crystal & symmetry & case & functional & mean atomic volume [Å³/atom] & experiment \\
\hline
lanthanum yttrium vanadium oxide (LaYV2O8) & I-4m2, tetragonal & at a pressure of 9 GPa & TM & 13.4 & - \\
4H-Ge & - & -0.8% uniaxial deformation along [11-20] & r2SCAN+D3(BJ) & 22.5 & unstrained Ge (Fd-3m): volume = 22.63 Å³/atom (298 K, diffraction) \\
Ba3Sc4O9 & R-3m & - & r2SCAN+rVV10 & 14.3 & - \\
silver aluminum sulfide (AgAlS2) & P3m1, trigonal & (10-10) biaxial strain, ε = +0.5% & r2SCAN meta-GGA & 18.5 & unstrained AgAlS2 (P3m1): volume = 18.14 Å³/atom (diffraction) \\
intermetallic Ag4NiIn3 & P2/m, monoclinic & - & PET-OMat-S (machine-learned potential) & 19.1 & - \\
intermetallic Mn4Co3 & R-3, rhombohedral & - & r2SCAN meta-GGA & 11.9 & - \\
dysprosium aluminum germanide (Dy2AlGe2) & P4/mbm, tetragonal & - & r2SCAN meta-GGA & 20.8 & volume = 21.14 Å³/atom (295 K, diffraction) \\
hafnium zirconium tin sulfide (HfZrSnS6) & R-3, rhombohedral & - & rev-vdW-DF2 & 22.7 & - \\
intermetallic TiPt2Cu & I4/mmm, tetragonal & - & r2SCAN+SOC & 14.2 & - \\
barium lanthanum telluride (Ba3LaTe4) & Cmmm, orthorhombic & - & r2SCAN+rVV10 & 40.1 & - \\
KLi3GeS4 & P-1, triclinic & - & r2SCAN meta-GGA & 21.4 & - \\
RuCo2Ag & P3m1 & at 6 GPa & optB86b-vdW & 12.7 & - \\